Within r²SCAN+U, rhombohedral Mn2MoO6Ta (No. 146) is found to have a largest atomic moment of 4.18 μB, a magnetisation of 0.69 T and a lead of parallel spins over the best other order of -78 meV per magnetic atom.
Within r²SCAN+U, monoclinic Cu4NiO8Rh2Sn (No. 10) is found to have a largest atomic moment of 1.69 μB, a magnetisation of 0.00 T and a lead of parallel spins over the best other order of -3 meV per magnetic atom.
Within r2SCAN, γ′-Fe3NPt is found to have a largest atomic moment of 2.66 μB, a magnetisation of 1.79 T, a size of the spin polarisation at Fermi level of 71 % and a lead of parallel spins over the best other order of 94 meV per magnetic atom. As measured, it has a saturation moment per atom of 1.55 μB.
tetragonal CoNiPt2 (No. 123) was studied in r2SCAN, where its largest atomic moment equals 2.22 μB, its magnetisation equals 0.83 T, its size of the spin polarisation at Fermi level equals 59 % and its lead of parallel spins over the best other order equals 45 meV per magnetic atom.
Within r2SCAN, Sc3ZrN (R3m) (remark: the magnetic order is undecided) is found to have a largest atomic moment of 0.40 μB, a magnetisation of 0.01 T, a size of the spin polarisation at Fermi level of 2 % and a lead of parallel spins over the best other order of -1 meV per magnetic atom.
spinel GeNi2O4 was studied in HSE06, where its largest atomic moment equals 1.71 μB, its magnetisation equals 0.00 T and its lead of parallel spins over the best other order equals -2 meV per magnetic atom. Experiment gives it an ordered moment of 2.2 μB (spinel, for Ni, neutron diffraction).
Within r2SCAN, trigonal As2MgMn2 (No. 164) is found to have a largest atomic moment of 3.98 μB, a magnetisation of 0.00 T and a lead of parallel spins over the best other order of -356 meV per magnetic atom.
Within r²SCAN+U, monoclinic F4Fe3GaO4 (No. 6) is found to have a largest atomic moment of 3.93 μB, a magnetisation of 0.45 T and a lead of parallel spins over the best other order of -147 meV per magnetic atom.
monoclinic HfO4V (No. 12) was studied in r²SCAN+U (remark: the magnetic order is undecided), where its largest atomic moment equals 0.74 μB, its magnetisation equals 0.15 T and its lead of parallel spins over the best other order equals 0.0 meV per magnetic atom.
tetragonal B2BeMn5 (No. 140) was studied in r2SCAN, where its largest atomic moment equals 2.44 μB, its magnetisation equals 1.38 T, its size of the spin polarisation at Fermi level equals 14 % and its lead of parallel spins over the best other order equals 21 meV per magnetic atom.
Within r2SCAN, orthorhombic Al2B2MnMo2 (No. 65) is found to have a largest atomic moment of 3.22 μB, a magnetisation of 0.00 T, a size of the spin polarisation at Fermi level of 0.00 % and a lead of parallel spins over the best other order of -115 meV per magnetic atom.
Sr2N2S (I41/amd) was studied in r2SCAN, where its largest atomic moment equals 0.27 μB, its magnetisation equals 0.00 T and its lead of parallel spins over the best other order equals -110 meV per magnetic atom.
Within r²SCAN+U, monoclinic Ga4O9V2 (No. 12) is found to have a largest atomic moment of 1.52 μB, a magnetisation of 0.00 T and a lead of parallel spins over the best other order of -11.6 meV per magnetic atom.
Within r²SCANh, monoclinic Ga20MnO48Y11 (No. 5) (remark: the magnetic order is undecided) is found to have a largest atomic moment of 3.35 μB and a magnetisation of 0.05 T.
rhombohedral Au2MnSn3 (No. 167) was studied in r2SCAN, where its largest atomic moment equals 3.80 μB, its magnetisation equals 0.00 T, its size of the spin polarisation at Fermi level equals 0.00 % and its lead of parallel spins over the best other order equals -35 meV per magnetic atom.
Within r2SCAN, triclinic FeSc2 (No. 2) (remark: the magnetic order is undecided) is found to have a largest atomic moment of 2.31 μB, a magnetisation of 0.00 T, a size of the spin polarisation at Fermi level of 0.00 % and a lead of parallel spins over the best other order of -4 meV per magnetic atom.
Within r2SCAN, tetragonal O4VZn2 (No. 91) (remark: the magnetic order is undecided) is found to have a largest atomic moment of 0.80 μB, a magnetisation of 0.16 T and a lead of parallel spins over the best other order of 1 meV per magnetic atom.
cubic BaGdKO6W (No. 216) was studied in r2SCAN (remark: the magnetic order is undecided), where its largest atomic moment equals 6.84 μB, its magnetisation equals 0.55 T and its lead of parallel spins over the best other order equals 0.0 meV per magnetic atom.
NdCoZn4 (P-6m2) was studied in r2SCAN (remark: 4f moments left out), where its largest atomic moment equals 1.58 μB, its magnetisation equals 0.00 T, its size of the spin polarisation at Fermi level equals 0.00 % and its lead of parallel spins over the best other order equals -41 meV per magnetic atom.
Within r2SCAN, orthorhombic NO15W6 (No. 51) (remark: the magnetic order is undecided) is found to have a largest atomic moment of 0.06 μB, a magnetisation of 0.02 T, a size of the spin polarisation at Fermi level of 42 % and a lead of parallel spins over the best other order of 1 meV per magnetic atom.
Within r²SCAN+U, MnVO4 (C2/c) is found to have a largest atomic moment of 3.33 μB, a magnetisation of 0.00 T and a lead of parallel spins over the best other order of -2 meV per magnetic atom.
CsCrV2O7 (P2/c) was studied in HSE06 (remark: the magnetic order is undecided), where its largest atomic moment equals 2.41 μB, its magnetisation equals 0.24 T and its lead of parallel spins over the best other order equals 0.0 meV per magnetic atom.
rhombohedral LaN3Yb2 (No. 166) was studied in r2SCAN, where its largest atomic moment equals 0.83 μB, its magnetisation equals 0.00 T, its size of the spin polarisation at Fermi level equals 0.00 % and its lead of parallel spins over the best other order equals -5 meV per magnetic atom.
orthorhombic NiO3Se (No. 62) was studied in r²SCAN+U+rVV10, where its largest atomic moment equals 1.71 μB, its magnetisation equals 0.00 T and its lead of parallel spins over the best other order equals -20.7 meV per magnetic atom. In experiments on NiO3Se (Pnma), the ordered moment is 2.11 μB (for Ni, 2.3 K, neutron powder diffraction).